chalcopyrite ZnSnP2 (I-42d): theory against experiment

Hole mobility at 300 K: calculated: PBEsol on HSE06 bands + SOC 248.1 cm²/(V s) | lab: 55 cm²/(V s) (chalcopyrite)
Formation energy: calculated: DFT-PBE -0.204 eV/atom; DFT-PBEsol -0.19 eV/atom; hybrid DFT (HSE06) -0.263 eV/atom; PET-OMAD-S (machine-learned potential) -0.185 eV/atom; optB88-vdW -0.219 eV/atom; PBE0 -0.27 eV/atom; DFT (r2SCAN) -0.275 eV/atom; r2SCAN+rVV10, corrected for spin-orbit coupling -0.264 eV/atom; SCAN -0.227 eV/atom; vdW-DF2 -0.228 eV/atom; LAK -0.304 eV/atom; vdW-DF3-opt2 -0.192 eV/atom; revPBE -0.209 eV/atom; HSE06+D3 -0.243 eV/atom | lab: -86.6 kJ/mol, or -0.224 eV/atom (formation enthalpy)
Density: calculated: HSE06+D3 4.67 g/cm³; DFT (LDA) 4.688 g/cm³; r2SCANh 4.54 g/cm³; DFT-PBEsol 4.581 g/cm³; HSEsol 4.61 g/cm³; hybrid DFT (HSE06) 4.48 g/cm³; DFT-PBE 4.395 g/cm³; DFT (r2SCAN) 4.52 g/cm³; r2SCAN+rVV10 4.57 g/cm³ | lab: 4.52 g/cm³ (chalcopyrite, 298 K, X-ray); 4.527 g/cm³ (chalcopyrite, X-ray); 4.53 g/cm³ (chalcopyrite, from lattice constants)
Band gap: calculated: rVV10 0.48 eV; DFT (r2SCAN) 1.25 eV; HSE06, changed by as much as spin-orbit coupling changes the semilocal one, on the r2SCAN structure 1.66 eV; PBEsol0 2.23 eV; DFT (LDA) 0.69 eV; RPBE 0.65 eV; B3LYP 1.65 eV; SCAN 1.16 eV; DD-RSH-CAM with spin-orbit coupling 1.72 eV; hybrid DFT (HSE06) 1.69 eV; mBJ 1.65 eV; vdW-DF3-opt1 0.69 eV; DFT-PBEsol 0.81 eV; DFT-PBE 0.70 eV | lab: 1.66 eV
Entropy at 300 K: calculated: PET-OMAD-S (machine-learned potential) 121 J/(K mol ZnSnP2); DFT-PBEsol 119.6 J/(K mol ZnSnP2) | lab: 138.6 J/(mol K) (standard entropy)
Debye temperature: calculated: DFT (r2SCAN) 363 K; revPBE+D3(BJ) 349.6 K; r2SCAN, from the elastic constants 359 K; PET-OMAD-S (machine-learned potential) 330.1 K; DFT-PBEsol 350.6 K; CHGNet 0.3.0 (machine-learned potential) 192.7 K; DFT-PBE 344.9 K | lab: 352 K (chalcopyrite)
Bulk modulus: calculated: AM05 71 GPa; PET-OMat, Reuss's bound at 300 K, on a structure that the potential relaxed and DFT didn't 61.7 GPa; vdW-DF3-opt2 68.5 GPa; B3LYP 63.7 GPa; DFT (LDA) 78.1 GPa; DFT (r2SCAN) 74 GPa; hybrid DFT (HSE06) 72.6 GPa; DFT-PBE 64.9 GPa; revPBE+D3 74.6 GPa; OFR2 72 GPa; MS2 72.8 GPa; PBEsol, Reuss's bound at 300 K, on the crystal relaxed again in that 71 GPa; PBE0 74 GPa; DFT-PBEsol 72.92 GPa | lab: 69.4 GPa (chalcopyrite, 298 K)
Lattice thermal conductivity at 300 K: calculated: DFT (r2SCAN) 37.67 W/(m K); Slack's formula on r2SCAN's elastic constants 9.8 W/(m K); PET-OMAD-S (machine-learned potential) 36.5 W/(m K); Boltzmann equation in the hybrid HSE06, by the Boltzmann equation in HSE06 37.56 W/(m K); Boltzmann equation in the hybrid HSE06 37.67 W/(m K); Boltzmann equation in PBEsol 39.06 W/(m K); PET-OMat-S+D3(BJ) (machine-learned potential) 39.35 W/(m K); DFT-PBEsol 38.9 W/(m K); Boltzmann equation in r2SCAN+rVV10 40.31 W/(m K); Boltzmann equation in r2SCAN 38.19 W/(m K); PET-OMat-S (machine-learned potential) 33.04 W/(m K) | lab: 4.2 W/(m K) (thermal conductivity, polycrystal, 300 K, flash thermal diffusivity)
Pressure slope of the gap: calculated: DFT (r2SCAN) 69.7 meV/GPa | lab: 75 meV/GPa (chalcopyrite, 300 K, absorption)
Lattice constant c: calculated: DFT-PBEsol 11.28 Å; rVV10 11.49 Å; RPBE 11.54 Å; DFT (r2SCAN) 11.32 Å; DFT-PBE 11.43 Å; MS2 11.36 Å; DFT (LDA) 11.18 Å; r2SCAN+D4 11.28 Å; PBE0 11.33 Å; r2SCANh 11.3 Å; r2SCAN+rVV10 11.28 Å; vdW-DF-cx 11.31 Å; hybrid DFT (HSE06) 11.34 Å; optB88-vdW 11.43 Å | lab: 11.3 Å (chalcopyrite, 298 K); 11.302 Å (chalcopyrite, ordered, X-ray diffraction); 11.305 Å (chalcopyrite, 298 K)